- tetragonal Na$_2$CsSbO$_4$ (space group I$\bar{4}$2m): r2SCAN atomic volume 18.2 Å³/atom
- orthorhombic SnSb (space group Pmna), 4 + 4 superlattice: LDA atomic volume 27.1 Å³/atom; vs measured: SnSb (Fm-3m): volume = 28.79 Å³/atom (diffraction)
- monoclinic C$_{16}$H$_{17}$ClO$_6$ (space group C2): r2SCAN+rVV10 atomic volume 9.3 Å³/atom
- L12 CuAu$_3$, +1% biaxial strain in the (110) plane: LDA atomic volume 15.5 Å³/atom; vs measured: unstrained CuAu3 (Pm-3m): volume = 15.76 Å³/atom (diffraction)
- trigonal Cd$_4$S$_3$Se (space group P3m1): Stillinger-Weber (force field) atomic volume 25.5 Å³/atom
- orthorhombic Al$_2$Se$_3$ (space group Imm2): r2SCAN+rVV10 atomic volume 24.8 Å³/atom; vs measured: Al2Se3 (Cc): volume = 24.63 Å³/atom (diffraction)
- tetragonal ScY$_3$Mg$_2$ (space group P4/mmm): PET-OMAD-S (machine-learned potential) atomic volume 26.9 Å³/atom
- monoclinic MoZr$_2$S$_6$ (space group C2/m): rVV10 atomic volume 21.6 Å³/atom